NaSbTe2 (space group R-3m)
functional: HSE06
computed minimum direct band gap: 1.47 eV
computed E_gap with SO coupling: 0.96 eV
expt.: NaSbTe2 (alloy, Fm-3m): band gap 0.47 eV

LaPt5Ge2 (space group Immm)
functional: r2SCAN
single-crystal elastic constant C44: 37.5 GPa
single-crystal elastic constant C55: 56.6 GPa
single-crystal elastic constant C66: 36.3 GPa

ScFe10Co5Be32 (space group F-43m), element: Fe
functional: r2SCAN, contact part
contact contribution to the magnetic hyperfine field at the Fe site: 10.7 T

PuBr2Cl5 (space group C2/m)
functional: r2SCAN+rVV10
convex hull distance ΔE_hull: 157 meV/atom
E_coh per atom: 2.88 eV per atom
mass per unit volume: 3.65 g/cm^3
energy of formation including the spin-orbit interaction: -1.257 eV per atom

inverse Heusler Mn2RuSn
functional: PET-OMat-S (machine-learned potential)
lowest optical phonon frequency at Γ (imaginary shown as negative): 146.1 cm^-1

AuScSnS3 (space group Cmcm)
functional: r2SCAN
pressure coefficient of the band gap dE_g/dP: -116 meV/GPa
computed ∂Eg/∂(ln V): 5.86 eV
computed dE_g^dir/d ln V: 3.52 eV
K: 50.5 GPa

LiCa3OsO6 (space group R-3c)
functional: r2SCAN and HSE06
static εr: 15.0

In5AlP6 (space group R3)
functional: SevenNet-0 (machine-learned potential)
remark: without LO-TO splitting
top zone-centre optical mode: 355 cm^-1

K2AgGeBr6 (space group P21/c)
functional: r2SCAN+rVV10
n(Ge 4p) per atom summed over filled states: 1.8
n(Br 4p) per atom summed over filled states: 5.5
normalized first moment of the occupied Br 4p projected density of states about EF: -2.63 eV

Rb2PmSmTe4 (space group P2/m)
functional: r2SCAN+rVV10
n(Te 5p) per atom summed over filled states: 4.8
mean energy of the filled tellurium 5p states measured from the valence band edge: -1.56 eV

W3Mn3C (space group Fd-3m)
functional: r2SCAN
mean onsite force constant of the tungsten atoms: 237 N/m
mean onsite force constant of the manganese atoms: 184 N/m
mean onsite force constant of the carbon atoms: 305 N/m

HfO0.074Se1.926 (space group P-3m1), random solid solution
functional: r2SCAN+rVV10
remark: The cell didn't keep the structure that is given, since its atoms moved up to 0.9 Å from their sites, so its values are those of a distorted form
formation energy from the elements: -1.61 eV per atom

tetragonal WO3 (space group P4/ncc)
functional: r2SCAN
remark: has imaginary modes
softest phonon mode frequency (negative if unstable): -124 cm^-1
upper limit of the phonon spectrum: 1077 cm^-1

chalcopyrite-ordered GaSb0.5As0.5, chromium on the gallium site
functional: r2SCAN+rVV10 with HSE06 band edges
number of unpaired electrons (q = 0): 3
number of unpaired electrons (q = -1): 4

GdInO3 (space group P63cm), (11-20) surface, ending in O over 2 O, 3 In, 2 O, O and Gd6O6
functional: r2SCAN
surface energy γ: 0.99 J/m²

Sc2SiTe (space group R3m), fixed Sc2GeTe cell
functional: PBEsol
DOS near EF (about ±0.2 eV): 0.326 states/eV per atom
⟨vF⟩: 4.098 10⁵ m/s
Drude ħω_p (rms average over x, y and z): 2.628 eV
intraband plasma frequency ωp (E ∥ ab): 2.433 eV
c-axis Drude plasma frequency: 2.979 eV
direction-averaged resistivity scaling figure of merit (ρ0λ): 34.33 10⁻¹⁶ Ω m²